DFT results

- SrFe2O6 in P-31m: PBEsol+DMFT (remark: not the ground state) largest lasting moment of a d shell in the paramagnet 2.823 μB, largest instantaneous moment of a d shell 3.095 μB
- LaF3 in P63/mmc, +2% uniaxial strain along [0001]: PBEsol lattice constant a 4.107 Å, lattice constant c 7.427 Å, density 5.996 g/cm³, mean distance to the nearest neighbour 2.412 Å, shortest distance from F to its first shell of neighbours 2.371 Å, longest distance from F to its first shell of neighbours 2.686 Å; vs measured: unstrained LaF3 (P63/mmc): a = 4.148, c = 7.354 Å (diffraction); unstrained LaF3 (hexagonal, P-3c1): density 5.94 g/cm³